Simulation summary

Mo1 N2 Ti1 (space group P-6m2, no. 187)
functional: LDA
formation energy: -1.4 eV/atom

zinc-blende HgSe (space group F-43m), at 8 GPa
functional: MACE-MPA-0+D3(BJ) (machine-learned potential)
volume: 26 Å³/atom
observed: HgSe (F-43m) at ambient pressure: volume = 28.15 Å³/atom (diffraction)

Bi1 O6 Sb3 (space group P1, no. 1)
functional: r²SCAN
electronic permittivity by r2SCAN: 4.93

Be2 Ga1 Li1 S4 (space group I-42m, no. 121)
functional: HSE06
calculated least direct gap: 4.27 eV

Cs2SrSn4Se10 (space group P1)
functional: HSE06
calculated band gap: 2.1 eV

Ca5Zn3Ga3 (space group Amm2)
functional: r²SCAN+rVV10
density: 3.78 g/cm³
cohesive energy: 2.70 eV/atom
states at Fermi level: 0.549 per eV per atom

Ba1 F5 K1 Mg1 (space group P4/nmm, no. 129)
functional: r²SCAN+rVV10
density: 4.22 g/cm³
energy above competing phases: 24 meV/atom
cohesive energy: 5.00 eV/atom

Ga1 Ni1 Se8 V3 (space group R3m, no. 160)
functional: r²SCAN
remark: the magnetic order is undecided
largest atomic moment: 1.54 μB
magnetisation: 0.00 T
lead of parallel spins over the best other order: -2 meV per magnetic atom

Cd1 Pb2 Te3 (space group P-3m1, no. 164)
functional: LDA
formation energy: -0.3 eV/atom

Cs1 I4 (space group P21/c, no. 14)
functional: r²SCAN+rVV10
formation energy: -0.8 eV/atom

MgSb2F12 (space group R-3)
functional: HSE06
calculated least direct gap: 7.05 eV
calculated band gap with spin-orbit coupling: 7.04 eV

Ce1 Rh6 Sb1 (space group Fm-3m, no. 225)
functional: PBEsol
log10 of the Kondo temperature in K: 4.3
share of the time for which Ce's 4f shell is empty, in the Kondo model: 47 %
mean strength of the 4f shell's mixing over the 3 eV below the Fermi level: 542 meV